Calculated properties

tetragonal PtS, -2.25% [001] uniaxial strain by PBEsol -> mean atomic volume 18 Å³/atom; vs experiment: unstrained PtS (P42/mmc): volume 18.36 Å³/atom (diffraction)
cubic BiLi₃ by revPBE+D3 -> theoretical smallest valence-to-conduction band gap at the same k-point 1.212 eV
W₉Fe₂Cs₃O₃₀ (space group P1, #1) by r2SCAN+U -> density 6.70 g cm⁻³, decomposition energy ΔEd (compound minus competing phases) 43 meV atom⁻¹
CuGaAl (space group Fmmm) by PBEsol -> maximum first-shell Ga–neighbour separation r_max 3.231 Å